Simulation summary

According to HSE06 hybrid DFT, TiPb3O5 in #4 has a computed band gap of 3.6 eV. According to DFT-LDA, CuSe in #87 has a computed band gap of 0.0 eV. At the r²SCANh level, GeSi4As4 in #82 shows a computed band gap of 1.3 eV. At the r2SCAN meta-GGA level, Cu2SrSi in #194 shows a computed band gap of 0.0 eV. At the r²SCAN0 level, Sr7LuZr8(BO3)16 in P1 shows a computed band gap of 2.0 eV. According to B3PW91, Ga4HgSb4Te in #160 (uniaxial strain ε = -1% along [11-20]) (remark: doubtful: differences from other cells or methods may come from unequal k-meshes, smearings or other settings) has a computed band gap of 0.7 eV. At the HSE06 hybrid DFT level, CrTi2O5 in P-1 shows a computed band gap of 1.6 eV. At the r2SCAN meta-GGA level, the (110) facet of CuZr4Sc in #123 (4.5 Å thick film) shows a computed band gap of 0.0 eV. At the HSE06+D3(BJ) level, PtHf4S10 in #12 shows a computed band gap of 1.9 eV. According to HSE12s, BaSe6 in #15 has a computed band gap of 0.4 eV. At the G0W0 with spin-orbit coupling level, CdHg2SeS2 in #8 shows a computed band gap of 0.5 eV. At the r²SCAN+rVV10 level, SnBeAg2Se4 in #82 shows a computed band gap of 0.9 eV. According to HSE06 hybrid DFT, TiMgF6 in #148 has a computed band gap of 7.0 eV. At the HSE06 hybrid DFT level, MnLaBa2Te5 in #36 shows a computed band gap of 0.7 eV. At the HSE06 hybrid DFT level, AlZnCsAs2 in #119 shows a computed band gap of 1.1 eV. At the HSE06+D3 level, Cu2BeGeTe4 in I-42m shows a computed band gap of 0.2 eV. According to HSE06 hybrid DFT, AlBN2 in #6 has a computed band gap of 2.6 eV. According to DFT-LDA, LiCuBi2O2S2 in P-4m2 has a computed band gap of 0.8 eV. According to HSE06 hybrid DFT, AgNa2Rb3F9 in #12 has a computed band gap of 0.2 eV. At the r2SCAN meta-GGA level, Heusler GaMnCo2 (+2% equibiaxial strain in (111), other strain components zero) shows a computed band gap of 0.0 eV. Experiment gives unstrained GaMnCo2 (L2_1 full Heusler, Fm-3m) a band gap of 0 eV (metallic, no gap). At the HSE06 hybrid DFT level, MgCd4Te5 in I-4 shows a computed band gap of 1.9 eV. According to HSE06 hybrid DFT, HfF4 in #84 has a computed band gap of 8.3 eV. At the HISS level, NbW5Ta6 in #71 (ε_biax = -0.5% in the (001) plane) shows a computed band gap of 0.0 eV. According to HSE06 hybrid DFT, W6HgO18 in #168 has a computed band gap of 0.9 eV.